According to DFT (PBEsol), rhombohedral BaTiO3 (R3m, rhombohedral) (-3% [0001] uniaxial strain) has a cell volume per atom of 12.4 Å3/atom. Experiment gives unstrained BaTiO3 (R3m) a volume of 12.83 Å³/atom (diffraction).
According to r2SCAN meta-GGA, Rb2Pt3S4 (Fmmm) has a cell volume per atom of 25.4 Å3/atom. Measurements on Rb2Pt3S4 (Fmmm) find a volume of 25.59 Å³/atom (diffraction).
At the PET-MAD-S 1.6 (machine-learned potential) level, trigonal La2O2Se (P-3m1, trigonal) shows a cell volume per atom of 20.6 Å3/atom. Experimentally, La2O2Se (P-3m1) has a volume of 20.44 Å³/atom (diffraction).
According to r2SCAN+rVV10, triclinic Nb2Se3Cl4 (P1, triclinic) has a cell volume per atom of 25.2 Å3/atom.
According to r2SCAN meta-GGA, cubic intermetallic BaAu (Pm-3m, cubic) has a cell volume per atom of 31.7 Å3/atom. Experimentally, BaAu (Pnma) has a volume of 32.83 Å³/atom (diffraction).
At the r2SCAN+rVV10 level, KNaZrTe3 (P21/m) shows a cell volume per atom of 36.2 Å3/atom.
According to r2SCAN meta-GGA, cubic SnSe (tin selenide) (P2_13, cubic) has a cell volume per atom of 28.7 Å3/atom. Experimentally, SnSe (Fm-3m) has a volume of 27.27 Å³/atom (diffraction).
According to DFT-LDA, AgAl3 (I4/mmm) has a cell volume per atom of 16.0 Å3/atom.
At the r2SCAN+rVV10 level, trigonal PdSeS (P3m1, trigonal) shows a cell volume per atom of 18.6 Å3/atom.
According to r2SCAN+rVV10, rhombohedral NaEuS2 (sodium europium sulfide) (R-3m, rhombohedral) has a cell volume per atom of 23.4 Å3/atom.
At the r2SCAN meta-GGA level, Ag3CuS2 (I41/amd) shows a cell volume per atom of 18.3 Å3/atom. Measurements on it find a volume of 18.41 Å³/atom (diffraction).
At the optB86b-vdW level, SnO (P21/c) shows a cell volume per atom of 19.6 Å3/atom. Experiment gives SnO (P4/nmm) a volume of 17.46 Å³/atom (diffraction).